DFT results

formula & symmetry & system & functional & atomic volume [Å3/atom] & experimental value \\
\hline
MnFeZrGe₂ & I4̄m2 & +2% biaxial strain in the (110) plane & DFT-PBEsol & 15.2 & - \\
La4BiSb2 & I-42d & - & r2SCAN+rVV10 & 33.0 & - \\
α-GeS & - & - & r2SCAN+D3 & 21.6 & volume = 20.48 Å³/atom (diffraction) \\
tetragonal AlLaZnIn$_{2}$ & I4mm & - & DFT-r2SCAN & 23.3 & - \\
rhombohedral NaRaSc(BO$_{3}$)$_{2}$ & R$\bar{3}$ & - & DFT-r2SCAN & 13.1 & - \\
Cd2SnPbAs2Sb2 & P1 & - & DFT-r2SCAN & 32.4 & - \\
trigonal ZnGeF$_{6}$ & P$\bar{3}$1c & - & DFT-r2SCAN & 11.5 & - \\
monoclinic Hf$_{3}$N$_{4}$ & C2/m & - & DFT-r2SCAN & 13.1 & Hf3N4 (I-43d): volume = 10.75 Å³/atom (diffraction) \\
half-Heusler ScRhTe & - & - & optB86b-vdW & 20.6 & - \\
orthorhombic Fr$_{4}$CuBr$_{3}$ & Cmmm & - & MS1 & 53.0 & - \\
orthorhombic Cs$_{4}$Ba$_{3}$Bi(CO$_{3}$)$_{4}$SeF$_{3}$ & Pmm2 & - & rev-vdW-DF2 & 20.0 & - \\
tetragonal Ag$_{2}$LiSbSe$_{4}$ & I$\bar{4}$2m & - & DFT-PBEsol & 26.4 & - \\